DFT results

formula; space group; system; theory; remark; result; lab value
Cu2CdSnTe3S(010) surface; Cm; terminated by half a plane of Te over Cu, from the bulk band edges; HSE06; -; E_vac − E_CBM 4.75 eV; -
SrCaPd5As2; P4/mmm; -; r²SCAN; -; "spectral width of the indefinite-permittivity range 0.00 eV; mean imaginary part of the interband dielectric function from 800 to 2500 nm 31"; -
VS2/1L PdSe2; -; -; r2SCAN+rVV10 with HSE06 band edges; this method failed a lab check: a barrier's change between two contacts, against spectra; "electron barrier height 1.62 eV; hole barrier height 0.625 eV"; -
Sn2Sb2Te5; P-3m1; electrons as charge carriers; r2SCAN+SOC; The undoped crystal's own electrons and holes change the coefficient by 10 μV/K or more up to 10²⁰ per cm³ at 300 K, up to 10²⁰ at 600 K and up to 10²¹ at 900 K, and the second set's often at heavier doping and lower temperature too. Those values, of which some even have their sign reversed, hang on the overlap, and on giving electrons and holes the same relaxation time. r2SCAN can close a real gap; "Seebeck coefficient S at T = 300 K and doping concentration 1e+18 cm⁻³ 75 μV/K; Seebeck coefficient S at T = 300 K and doping concentration 1e+19 cm⁻³ 57 μV/K; Seebeck coefficient S at T = 300 K and doping concentration 1e+20 cm⁻³ -78 μV/K; Seebeck coefficient S at T = 300 K and doping concentration 1e+21 cm⁻³ -38 μV/K"; -
FeAsO4; P-1; -; r2SCAN+U shifted to the HSE06 gap; -; "refractive index n (λ → ∞) 1.83; high-frequency dielectric constant 3.33; index of refraction at 589 nm 1.87; birefringence Δn at long wavelengths 0.038; double refraction for 589 nm light 0.045; Abbe number (ν_d) 23"; -
CrTi gate on SiO2; -; -; r²SCAN; a learned potential made the glass; "effective work function (EWF) 3.71 eV; work function of the separated electrode 3.40 eV; rigid work of separation 2.87 J/m²"; -
Ga3AlN4; Cm; (11-1) surface, ending in GaAlN2 over Ga2N2, from the bulk band edges; HSE06; -; E_vac − E_CBM 2.71 eV; -
PaRh3H; Pm-3m; -; r²SCAN; -; total DOS at the Fermi energy calculated with SOC 0.71 per eV per atom; -
BaWO4(101) (scheelite structure)/Pt(111) interface; -; -; r2SCAN+rVV10; this method failed a lab check: a work of adhesion's change between two substrates; "ideal work of separation 0.63 J/m²; W_adh (upper limit 2 × metal surface energy) 0.63 J/m²; wetting angle θ 134 deg"; -
SrSi6N8; Imm2; electrons as charge carriers; r2SCAN+SOC; -; "Seebeck coefficient S at T = 300 K and doping concentration 1e+18 cm⁻³ -568 μV/K; Seebeck coefficient S at T = 300 K and doping concentration 1e+19 cm⁻³ -370 μV/K; Seebeck coefficient S at T = 300 K and doping concentration 1e+20 cm⁻³ -178 μV/K; Seebeck coefficient S at T = 300 K and doping concentration 1e+21 cm⁻³ -42 μV/K"; -
tetragonal LaVO4; I4_1/amd; +2% uniaxial strain parallel to [100]; TPSS; -; conduction-band effective mass 1.26 m_0; -
YPd5Al2; I4/mmm; -; r²SCAN; -; resistivity × MFP, worst axis 35.0 ×10⁻¹⁶ Ω m²; -
HfTi2AlN; P4/mmm; -; r²SCAN; -; "L* 77; CIELAB a* -2; CIELAB b* -3; C*_ab 3"; -
BaAgScTe3; P2_1/m; -; r2SCAN+rVV10; -; "lattice vibrational free energy at 50 K 18 meV per atom; lattice vibrational free energy at 100 K 11 meV per atom; lattice vibrational free energy at 200 K -18 meV per atom; lattice vibrational free energy at 298 K -59 meV per atom; lattice vibrational free energy at 600 K -230 meV per atom; lattice vibrational free energy at 1000 K -515 meV per atom"; -
Ta2NbWC3; R3m; neutral tantalum-on-tungsten antisite defect (Ta_W), supercell size: 28 atoms, reference: pure elements; HSE06; doubtful: it includes the strain energy of another functional's geometry; formation enthalpy -1.35 eV; -
Nb2WZn; P4/mmm; -; PET-OMat-S (machine-learned potential); -; "elastic stiffness c44 66.93 GPa; Poisson's ratio ν_H in the Hill approximation 0.323; longitudinal wave speed c_L in a polycrystal 4.955 km s⁻¹; isotropic aggregate V_S 2.531 km s⁻¹; θ_D from the mean sound velocity 329.4 K"; -
Ru2NbSn; I4/mmm; -; r²SCAN; -; mean imaginary part of the interband dielectric function from 800 to 2500 nm 13; -
CaInSCl; R3m; -; LDA; -; average volume per atom 25.6 Å3/atom; -
CuAgIn2Se2Te2; P1; -; r²SCAN; -; "unit cell dimension a 6.142 Å; b 6.151 Å; lattice parameter c 7.503 Å; calculated density 5.814 g cm⁻³; mean NN distance 2.548 Å; d_min(In–first shell) 2.630 Å"; -
Ag2ZnI4; I-42m; -; r2SCAN+rVV10; -; "calculated lowest direct bandgap 2.48 eV; bandgap calculated with spin–orbit coupling (SOC) 2.24 eV"; -
ScZrZn17; R3m; -; r²SCAN; -; mean imaginary part of the interband dielectric function from 800 to 2500 nm 43; -
Ta6CrMn5; Cmmm; -; r²SCAN; -; "Drude plasma frequency 4.23 eV; √⟨v_F²⟩ 4.43 ×10⁵ m/s; ρ_0 × λ 14.8 ×10⁻¹⁶ Ω m²; ħω_p,min 4.12 eV; highest plasma frequency ω_p in any direction 4.34 eV; ρ × λ (best axis) 14.3 ×10⁻¹⁶ Ω m²"; -
Mg3MoN4; C2/m; -; r²SCAN; -; "electron Fröhlich parameter α_e 1.85; electron polaron binding energy 153 meV; e⁻ polaron eff. mass 2.5 m_0; Fröhlich α (holes) 1.39; polaron binding energy E_p (holes) 114 meV; polaron-renormalized hole effective mass 1.3 m_0"; -
Mn3CoP4; Pm; -; r2SCAN+DMFT at 600 K with a fixed double counting, paramagnetic; -; "DMFT gap in the paramagnetic phase 0.0 eV; highest DMFT-calculated instantaneous local moment along the quantization axis 2.15 Bohr magnetons; long-lived local magnetic moment (DMFT) 1.17 Bohr magnetons"; -
La2Pd2Sb; P4/mbm; -; r²SCAN; -; "imaginary part of the interband dielectric function at 3 eV 14; imaginary part of the interband dielectric function at 5 eV 8.4"; -
C63H5Si32 glass (2.462 g/cc); -; -; r2SCAN+rVV10; a learned potential made the glass; pressure P -1.0 GPa; -
ZnFe2V3O11; P-1; -; r2SCAN+U; -; "calculated density 4.03 g cm⁻³; formation energy with respect to competing phases 18 meV per atom"; -
Rb5AgPoO2; P4/mmm; -; r2SCAN shifted to the HSE06 gap+SOC; -; "refractive index n (λ → ∞) 1.89; high-frequency dielectric constant 3.59; index of refraction at 589 nm 2.05; birefringence Δn at long wavelengths 0.102; double refraction for 589 nm light 0.146; absorption threshold for vertical transitions at α = 1 μm⁻¹ 2.37 eV"; -
LaSeF; P4/nmm; at the lattice parameters of YSeF; HSE06; -; calculated VBM–CBM gap 1.28 eV; unstrained LaSeF (P4/nmm): band gap 2.2 eV
NbNS; Immm; -; PBEsol; -; lowest optical-branch frequency at the BZ center (negative for an imaginary mode) 126.2 cm⁻¹; -
RbLiSnF6; P312; -; r²SCAN; -; conduction-band effective mass 0.76 m_0; -
V3O6(AsO4); P-4m2; -; r²SCAN; signs depend on the cell's orientation; d31 coefficient for second-harmonic generation -3.42 pm/V; -